Ba2Ta15O32 (R-3, hexagonal axes, 147 atoms per cell, diffraction) | lab-measured | cell volume 1853 Å³, or 12.61 Å³ per atom
NaTbS2 (R-3m, hexagonal axes, 12 atoms per cell, powder, diffraction) | lab-measured | cell volume 275.2 Å³, or 22.93 Å³ per atom
NbGaNi2 (Fm-3m, 16 atoms per cell, experimental value quoted from Waki et al.) | lab-measured | cell volume 211.3 Å³, or 13.21 Å³ per atom
VCoSi (Pnma, Z = 4, 293 K, diffraction) | lab-measured | cell volume 146.8 Å³, or 12.23 Å³ per atom
Ti9Fe2B8Ru18 (P4/mbm, 74 atoms per cell, 293 K, diffraction) | lab-measured | cell volume 911.5 Å³, or 12.32 Å³ per atom
LuNi4P2 (P42/mnm, 14 atoms per cell, powder X-ray diffraction) | lab-measured | cell volume 177.9 Å³, or 12.71 Å³ per atom
BAs (F-43m, Z = 4, powder, 300 K, X-ray diffraction) | lab-measured | cell volume 109.1 Å³, or 13.64 Å³ per atom
K3NiO2 (P41212, 24 atoms per cell, single crystal, 50 K, single-crystal X-ray diffraction) | lab-measured | cell volume 500.3 Å³, or 20.85 Å³ per atom
Al3Sc (L12, Pm-3m, 4 atoms per cell) | lab-measured | cell volume 69.22 Å³, or 17.31 Å³ per atom
YB6 (cubic, Pm-3m, 7 atoms per cell) | lab-measured | cell volume 68.92 Å³, or 9.85 Å³ per atom